DFT results

Ca2CuAgMnO2S2 (I-4m2, #119) was studied in r2SCAN meta-GGA, where its calculated band gap E_g equals 0.00 eV. body-centered cubic Ar (at 2 GPa) was studied in WC, where its calculated band gap E_g equals 8.93 eV. Measurements on Ar (Fm-3m) at ambient pressure find a band gap of 14.16 eV (limit of the j=3/2 exciton series). Au2HgSiS2Se2 (Fmm2, #42) was studied in TASK, where its calculated band gap E_g equals 0.34 eV. KPb2F5 (Cmcm, #63) was studied in HSE06 hybrid DFT, where its calculated band gap E_g equals 4.96 eV. TiOBr (Pmmn, #59) (on the r2SCAN+U+rVV10 structure) was studied in B3LYP, where its calculated band gap E_g equals 2.37 eV. In the lab, it shows a band gap of 1.65 eV (bulk). SnPtO4 (Cmmm, #65) was studied in r²SCAN0 (remark: doubtful), where its calculated band gap E_g equals 2.47 eV. Within HSE06 hybrid DFT, HgCdTeS (R3m, #160) is found to have a calculated band gap E_g of 0.31 eV. Within HSE06 hybrid DFT, Cu5ZnAl2 (Cmmm, #65) is found to have a calculated band gap E_g of 0.00 eV. ZnN6 (P2_1/c, #14) (-1% biaxial strain in the (001) plane) was studied in r²SCAN+D3(BJ), where its calculated band gap E_g equals 3.85 eV. SrO2 (Immm, #71) (at 7.5 GPa) was studied in HSE06 hybrid DFT, where its calculated band gap E_g equals 4.41 eV. Within r²SCANh, CdHgZn4S6 (P3m1, #156) is found to have a calculated band gap E_g of 1.80 eV. Cs3SbF6 (R3) was studied in DD-RSH-CAM with spin-orbit coupling, where its calculated band gap E_g equals 8.38 eV. Within evGW0@r²SCAN, NaLiAg2HfS4 (P-42m, #111) (+1% biaxial strain in the (001) plane) is found to have a calculated band gap E_g of 3.12 eV. hexagonal LiO (-4.5% biaxial strain in the (10-10) plane, other dimensions held) was studied in QSGW, where its calculated band gap E_g equals 7.73 eV. Experimentally, unstrained LiO (P63/mmc) has an optical gap of 3.0 eV (powder, 295 K, UV/Vis diffuse reflectance). Within HSEsol, a slab cut parallel to the (100) plane of YZnGa3 (about 8 Å thick) is found to have a calculated band gap E_g of 0.00 eV. Within HSE06 hybrid DFT, NiAuSn (I4/mmm, #139) (+1.5% uniaxial strain along [100], other dimensions held) is found to have a calculated band gap E_g of 0.00 eV.